| crystal | symmetry | system | functional | remark | result | expt. |
|---|---|---|---|---|---|---|
| amorphous Hf0.71Al0.19Zr0.1O1.91 | - | - | r²SCAN+rVV10 | a learned potential made the glass; this method failed its lab check; its conductivities tend to be low | AF thermal conductivity at 100 K 0.391 W/(m·K); AF thermal conductivity at 150 K 0.554 W/(m·K); AF thermal conductivity at 200 K 0.681 W/(m·K); AF thermal conductivity at 250 K 0.775 W/(m·K); AF thermal conductivity at 400 K 0.932 W/(m·K); AF thermal conductivity at 500 K 0.982 W/(m·K) | - |
| GeSeF | C2/m | - | r²SCAN+rVV10 | - | CBM effective mass 0.83 m_0 | - |
| Sc3Ag4Al2 intermetallic | C2/m | - | DFT-r2SCAN | - | L* value 78; CIELAB a* 2; CIE 1976 b* coordinate 6; chroma (C*ab) 6 | - |
| AgAu2F8 | P21/c | - | DFT-HSE06 | - | calculated band gap 2.21 eV | - |
| WAg3 intermetallic | Pmmm | - | DFT-HSE06 | - | min. optical phonon freq. at Γ (imag. as negative) 50.93 cm⁻¹ | - |
| copper gold aluminum telluride CuAuAl2Te4 | I-4 | p-type conduction | r²SCAN with spin–orbit coupling | - | maximum S²σ/τ at 600 K for abs(S) ≥ 100 μV/K 21 ×10¹⁰ W/(m K² s) | - |
| rock-salt yttrium antimonide | Fm-3m | - | PET-OMAD-S (machine-learned potential) | - | bulk modulus 68 GPa | bulk modulus 58 GPa (synchrotron powder X-ray diffraction under pressure) |
| Gd4O4Se3 | Amm2 | - | DFT-r2SCAN | - | Curie temperature (Tc) 9.0 K; magnetic transition temperature (MFA) 15 K; Curie–Weiss temperature -29 K; magnon bandwidth 1.4 meV | - |
| hexagonal GeSb4Te7 | P-3m1 | - | r²SCAN+rVV10 | - | average on-site IFC (Ge) 39 N/m; average on-site IFC (Sb) 68 N/m; average on-site IFC (Te) 67 N/m | - |
| strontium bismuth oxide Sr6Bi2O11 | P1 | - | DFT-HSE06 | - | calculated Eg^dir 3.22 eV; calculated Eg^SOC 3.11 eV; calculated lowest direct bandgap including spin-orbit interaction 3.25 eV | - |
| scandium zirconium carbide ScZr2C2 | Immm | - | DFT-r2SCAN | - | product of resistivity and electron mean free path along the least favourable axis 19.8 ×10⁻¹⁶ Ω m² | - |
| La2Sc2CSb2 | I4/mmm | - | DFT-r2SCAN | - | magnetic moment at the La site 0.09 Bohr magnetons; magnetic moment at the Sc site 0.12 Bohr magnetons | - |
| La5Ir2In intermetallic | I4/mcm | - | DFT-r2SCAN | - | 5s orbital population per In atom (occupied states) 1.2; centroid of the occupied In 5s PDOS (EF = 0) -5.32 eV; 5p orbital population per In atom (occupied states) 2.3; centroid of the occupied In 5p PDOS (EF = 0) -1.08 eV | - |
| yttrium ruthenium platinum germanide Y2RuPt3Ge4 | P-4m2 | - | DFT-r2SCAN | - | unscreened Drude plasma frequency ħω_p 4.04 eV; minimum unscreened plasma energy over polarizations 2.05 eV; energy of the lowest plasmon mode 17.57 eV; LSPR quality factor −ε′/ε″ (λ = 633 nm) 0.18; solar absorptance αs (opaque) 44 %; visible light transmission (VLT) through a 10 nm film 29 % | - |
| WFe2Be intermetallic | Fm-3m | - | DFT-r2SCAN | - | L* value 78; CIELAB a* 0.00; CIE 1976 b* coordinate 2; chroma (C*ab) 2 | - |
| Sr2NBr | R-3m | holes | HSE06 with spin–orbit coupling | The holes are so heavy that they may hop rather than move in bands, which the calculation assumes | thermoelectric power at room temperature and a carrier density of 1e+18 cm⁻³ 854 μV/K; thermoelectric power at room temperature and a carrier density of 1e+19 cm⁻³ 656 μV/K; thermoelectric power at room temperature and a carrier density of 1e+20 cm⁻³ 458 μV/K; thermoelectric power at room temperature and a carrier density of 1e+21 cm⁻³ 264 μV/K | - |